Computed values

Calculations on NaSi4As5 in P21/m with DFT-HSE06 yield a computed band gap Eg of 1.1 eV. With DFT-r2SCAN, we obtain for amorphous Si0.74Al0.18B0.08O0.78N0.72 (remark: a learned potential made the glass) a dielectric constant κ (static) of 6.636. With DFT-r2SCAN, we obtain for AgAlSiSe4 in I-4 a powder SHG coefficient of 16.5 pm/V, a maximum SHG coefficient d for parallel pump and harmonic polarizations of 22.5 pm/V and a Miller δ of 0.107 pm/V. Calculations on Ba2VI6 in P21/c, No. 14 with r2SCAN+U+rVV10 yield an EFG tensor eigenvalue Vzz for Ba of -3.51 ×10²¹ V/m², a ηQ(Ba) of 0.63, a Ba quadrupolar coupling magnitude of 20.0 MHz, a highest Ba NQR frequency of 10.7 MHz, an EFG tensor eigenvalue Vzz for V of 1.26 ×10²¹ V/m² and a ηQ(V) of 0.96. Calculations on FeCoPd6 in P4/mmm, No. 123 with DFT-r2SCAN (remark: metallic, and in good metals electrons carry most of the heat) yield a bulk/shear modulus ratio of 2.86, a speed of sound (longitudinal) of 4.94 km s⁻¹, a transverse sound velocity of 2.41 km s⁻¹, an average sound velocity of 2.71 km s⁻¹, a Debye temp. of 332 K and a minimum phonon thermal conductivity of 0.92 W m-1 K-1. With r2SCAN+rVV10, we obtain for CuInGa4Se8 in P-42m a stiffness matrix element C11 of 71.0 GPa, a stiffness matrix element C12 of 47.1 GPa, a stiffness matrix element C13 of 32.0 GPa, a stiffness matrix element C33 of 64.7 GPa, a stiffness matrix element C44 of 30.8 GPa and a stiffness matrix element C66 of 46.8 GPa. With r2SCAN+rVV10, we obtain for a film of tetragonal YSi2(101) on monoclinic Bi2O3(10-1) a shortest film–substrate distance of 1.66 Å and an interface dipole (ID) of 0.02 eV. Calculations on LaZnAl2 in Pnma, No. 62 with DFT-r2SCAN yield a wavelength of the reflectance dip of 660 nm and a reflectance at the dip minimum of 51 %. Calculations on Cs3In2Br9 in P63/mmc, No. 194 with r2SCAN+rVV10 yield a formation energy per atom of -1.5 eV per atom. Calculations on a (100)-oriented surface of Ca2CoRhSn4 in Amm2, No. 38 (Sn termination above CaRh) with DFT-r2SCAN yield a vacuum work function of 4.1 eV. Calculations on InGaS3 in Cmc21, No. 36 with HSE06+D3 yield a computed band gap Eg of 2.9 eV. In experiments on InGaS3 (P61), the band gap is 2.73 eV (imaging spectroscopic ellipsometry). With DFT-r2SCAN, we obtain for HgAl4O7 in C2/c, No. 15 a ⟨V_Bader⟩(Hg) of 19.3 Å3, a ⟨V_Bader⟩(Al) of 3.5 Å3 and a ⟨V_Bader⟩(O) of 16.6 Å3. Calculations on PdCo6Au2In3 in P3m1, No. 156 with DFT-PBEsol yield a formation energy per atom of 0.2 eV per atom. Calculations on Sr3Pd2 in R-3, No. 148 with DFT-r2SCAN yield a bulk elastic modulus of 30 GPa. Calculations on conduction electrons in La2Ti2O7 in P21, No. 4 with HSE06 + SOC yield a thermopower at 900 K for a doping level of 1e+18 cm⁻³ of -709 uV/K, a thermopower at 900 K for a doping level of 1e+19 cm⁻³ of -511 uV/K, a thermopower at 900 K for a doping level of 1e+20 cm⁻³ of -314 uV/K and a thermopower at 900 K for a doping level of 1e+21 cm⁻³ of -131 uV/K. Calculations on ReTeS in F-43m with DFT-r2SCAN yield an EFG tensor eigenvalue Vzz for Re of -3.11 ×10²¹ V/m², a ηQ(Re) of 0.00, a Re quadrupolar coupling magnitude of 146 MHz, a highest Re NQR frequency of 43.7 MHz, an EFG tensor eigenvalue Vzz for Te of -16.8 ×10²¹ V/m² and a ηQ(Te) of 0.00. Calculations on Hf3CoAl3Ge2 in P-62m, No. 189 with DFT-r2SCAN yield a Hf-5d N(EF) per eV per Hf atom of 0.70, a Co-3d N(EF) per eV per Co atom of 0.48, an Al-3p N(EF) per eV per Al atom of 0.11, a Ge-4s N(EF) per eV per Ge atom of 0.007 and a Ge-4p N(EF) per eV per Ge atom of 0.058. Calculations on In12Bi3Sb in P4/mmm, No. 123 with r2SCAN+rVV10 yield a ⟨V_Bader⟩(In) of 25.9 Å3, a ⟨V_Bader⟩(Bi) of 32.2 Å3 and a ⟨V_Bader⟩(Sb) of 31.5 Å3. Calculations on ordered BaMg0.5Zn1.5Ag2 in P-4m2, No. 115 with DFT-r2SCAN yield a L* (CIELAB colour) of 89, a redness (a*) of 0.00, a b* (CIELAB color) of 2 and a C* (CIELAB color) of 2. Calculations on C6H24B2CrN2 in C2/c, No. 15 with r2SCAN+rVV10 yield a H–C nearest-neighbor distance of 1.09 Å, a H–B nearest-neighbor distance of 1.21 Å, a N–C nearest-neighbor distance of 1.48 Å and a H–Cr nearest-neighbor distance of 1.89 Å. With DFT-PBEsol, we obtain for NiMn2S4 in C2/m, No. 12 (remark: not the ground state) a formation energy per atom of -0.6 eV per atom. Calculations on In3NpBr6 in P21/c, No. 14 with r2SCAN+U yield a local magnetic moment on Np of 3.78 Bohr magnetons. Calculations on LuCuO2 in P63/mmc, No. 194 (absolute temperature 300 K) with DFT-r2SCAN yield a κph ∥ a of 20 W m-1 K-1, a κ_lat (b axis) of 20 W m-1 K-1 and a c-axis phonon thermal conductivity kph of 23 W m-1 K-1. With r2SCAN shifted to the HSE06 gap, we obtain for LaMoBO6 in P21, No. 4 a n(0) of 2.00, a high-frequency dielectric constant ε∞ of 4.02, a 589 nm refractive index of 2.05, a birefringence Δn at long wavelengths of 0.015, an optical anisotropy Δn (589 nm) of 0.016 and an Abbe no. of 32.